Calculated properties

We ran GW (G0W0@r2SCAN) on BeP₂ (Pna2₁) (start: r²SCAN) and found that its calculated band-gap energy is 2.25 eV.
We ran PBEsol0 on Sc3TlC (Pm-3m) and found that its calculated band-gap energy is 0.00 eV.
Experiment gives BiGdO3 (fluorite-type cubic, Fm-3m) a band gap of 2.25 eV (powder, UV-Vis diffuse reflectance). We ran HSE on BiGdO₃ (R3̄) and found that its calculated band-gap energy is 3.89 eV.
We ran HSE on Rb6CuF12 (R-3) and found that its calculated band-gap energy is 3.02 eV.
When Cs₂HLiSe (Amm2) is calculated with HSE, the calculated band-gap energy is 3.19 eV.
We ran r²SCAN on ErLi₂Se₄Sm (P2/m) (remark: 4f levels left out) and found that its calculated band-gap energy is 1.88 eV.
When Li₂MgSiTe₄ (I4̄2m) is calculated with HSE, the calculated band-gap energy is 2.29 eV.
When C5H4O2N4 (P-1) is calculated with HSE, the calculated band-gap energy is 3.16 eV.
When BiK₉P₄S₁₆ (P2₁2₁2) is calculated with HSE, the calculated band-gap energy is 2.89 eV.
When Cl₄MnNaTl (P2₁/m) is calculated with HSE, the calculated band-gap energy is 4.86 eV.
We ran HSE on In₅PdY₃ (P6̄2m) (uniaxial strain ∥ [11̄00]: +1.5%, transverse dimensions constant) and found that its calculated band-gap energy is 0.00 eV.
We ran HSE on Al₄As₈Ga₃In (R3m) and found that its calculated band-gap energy is 1.37 eV.
We ran r²SCAN on Co₄In₅Pd (P4/mmm) and found that its calculated band-gap energy is 0.00 eV.
When PbHgS (P21/m) is calculated with HSE, the calculated band-gap energy is 0.50 eV.
We ran r2SCAN+rVV10 on C22H24O6S2 (P-1) and found that its calculated band-gap energy is 3.53 eV.
We ran HSE12+SOC on an AsGaInSb(110) slab (P222₁) (8.6 Å thick film) and found that its calculated band-gap energy is 1.62 eV.